First-principles data

At the TM level, CoCuAl12 in R-3 shows a density of electronic states g(E) within roughly 0.4 eV on either side of the Fermi level of 0.405 states/eV per atom.

At the PET-MAD-S 1.6 (machine-learned potential) level, LuGeS in P4/nmm shows a softest optical mode frequency at q = 0 (negative if unstable) of 74.73 1/cm.

According to r2SCAN, Na2PO2N in Cmc21 has a formation energy from the elements of -1.86 eV atom⁻¹.

According to r2SCAN, YRhAl5 in P4/mmm has an electronic density of states at the Fermi level N(E_F) of 0.26 per eV per atom.

At the r2SCAN level, MgAu5Zn2 in No. 42 shows a bulk resistivity times mean free path along the axis where the product is largest of 11.2 ×10⁻¹⁶ Ω m².

At the r2SCAN level, Sc3Rh4 in No. 148 shows a shortest Sc–Rh bond length of 2.66 Å and a smallest rhodium–rhodium separation d_min of 2.76 Å.

At the r2SCAN+rVV10 level, Sb2Se3 in P21/m shows a shear modulus G of 12.6 GPa, a modulus of elasticity of 32.8 GPa, a ν of 0.30, a mass density of 5.65 g/cm3, a bulk modulus (K) of 24.2 GPa and a universal elastic anisotropy index of 6.0. In the lab, Sb2Se3 (Pnma) shows a bulk modulus of 30 GPa (powder, pressure-volume equation of state). In the lab, Sb2Se3 (orthorhombic, Pnma) shows a density of 5.8 g/cm³.

According to r2SCAN, Ag2Au3Zn2 in No. 71 has a volume-normalised absorption cross-section of a small spherical particle in water over 400–700 nm of 21 μm²/μm³ and a volume-normalised absorption cross-section of a small spherical particle in water over 700–1350 nm of 3.0 μm²/μm³.

At the r2SCAN level, Th2NpN5 in C2/c shows a cell volume per atom of 15.4 Å3/atom.

At the HSE06 level, the (010) surface of Sr2AgIrO6 in P-1 (ending in O over O and O, from the bulk band edges) shows an E_vac − E_CBM of 4.67 eV.

According to r2SCAN, YBS3 in No. 14 (remark: without LO-TO splitting) has a highest phonon wavenumber at q = 0 (without LO–TO splitting) of 879 1/cm.

At the HSE06 level, Mg replacing In in ordered CuInSe0.5S1.5 in No. 5 shows a transition level ε(0/-) measured from the VBM of 0.05 eV and a transition level ε(0/-) measured down from the CBM of 1.04 eV.

At the r2SCAN+rVV10 level, Nb3TiMo4 in No. 123 shows a density of electronic states g(E) within roughly 0.2 eV on either side of the Fermi level of 0.899 states/eV per atom.

According to HSE06 with spin-orbit coupling, BaSi7P10 in No. 1 has an electron density-of-states effective mass on the n side of 0.59 mₑ and a calculated offset of the lowest direct gap above the band gap of 0.11 eV.

According to PET-MAD-S 1.6 (machine-learned potential), YPdGa in P-62m has a formation energy from the elements of -0.95 eV atom⁻¹.

At the r2SCAN level, a (10-10) slab of kotulskite (PdTe) in No. 194 (terminated by Te over 2 Pd) shows an E_vac − E_F of 4.94 eV.